compound; symmetry; theory; V/N [Å³/atom]; experiment
LiIn5Se8; F-43m, No. 216; r2SCAN+rVV10; 26; -
Sr2Mg(BO3)2; C2/m, No. 12; DFT (r2SCAN); 11; volume 11.35 Å³/atom (113 K, diffraction)